Simulation summary

Sr$_2$GdCu$_2$RuO$_8$ (RuGd-1212) in P4/mmm, tetragonal by r²SCAN -> modulus of elasticity in shear 74.1 GPa, Young's modulus E 191 GPa, Poisson's coefficient ν 0.29, density 6.71 g/cm³, bulk modulus under hydrostatic loading 143 GPa, universal anisotropic index 0.67; vs lab value: bulk modulus = 147 GPa (tetragonal Gd-1212, powder, 298 K, Birch-Murnaghan fit to 32 GPa, B0' = 8.5, synchrotron XRD)
EuCo$_2$Al$_9$ in P6/mmm, hexagonal by r²SCAN -> modulus of elasticity in shear 65.8 GPa, Young's modulus E 160 GPa, Poisson's coefficient ν 0.21, density 4.14 g/cm³, bulk modulus under hydrostatic loading 92.3 GPa, universal anisotropic index 0.12
wurtzite zinc(II) sulfide in P6$_3$mc, hexagonal by r²SCAN -> modulus of elasticity in shear 35 GPa, Young's modulus E 92 GPa; vs lab value: shear modulus = 33.3 GPa (single crystal), Young's modulus = 87.3 GPa (single crystal)
Ca$_2$N (calcium subnitride) in Pbcn, orthorhombic by r²SCAN -> modulus of elasticity in shear 34 GPa, Young's modulus E 84 GPa
Sc$_3$NiRu$_2$Sn$_3$ in P$\bar{6}$2m, hexagonal by r²SCAN -> modulus of elasticity in shear 51.2 GPa, Young's modulus E 136 GPa, Poisson's coefficient ν 0.32, density 7.65 g/cm³, bulk modulus under hydrostatic loading 127 GPa, universal anisotropic index 0.37
Nd$_5$AlTe$_4$ in I4/m, tetragonal by r²SCAN+rVV10 -> modulus of elasticity in shear 33 GPa, Young's modulus E 83 GPa
BaZn(BO$_3$)F in P$\bar{6}$, hexagonal by r²SCAN -> modulus of elasticity in shear 32 GPa, Young's modulus E 86 GPa
CrPd$_6$Al in Cmmm, orthorhombic by r²SCAN -> modulus of elasticity in shear 56.0 GPa, Young's modulus E 152 GPa, Poisson's coefficient ν 0.35, density 10.2 g/cm³, bulk modulus under hydrostatic loading 171 GPa, universal anisotropic index 1.4
Be$_2$Ge$_2$AsP$_3$ in Pc, monoclinic by r²SCAN -> modulus of elasticity in shear 67 GPa, Young's modulus E 160 GPa
thortveitite-type Mg2As2O7 in C2/m by r²SCAN -> modulus of elasticity in shear 56 GPa, Young's modulus E 146 GPa
Cs$_2$LiTbCl$_6$ in Fm$\bar{3}$m, cubic by r²SCAN+rVV10 -> modulus of elasticity in shear 15 GPa, Young's modulus E 37 GPa
Cr(BF4)F in C2/c by r²SCAN+U -> modulus of elasticity in shear 6.6 GPa, Young's modulus E 16.8 GPa, Poisson's coefficient ν 0.28, density 2.73 g/cm³, bulk modulus under hydrostatic loading 10.0 GPa, universal anisotropic index 11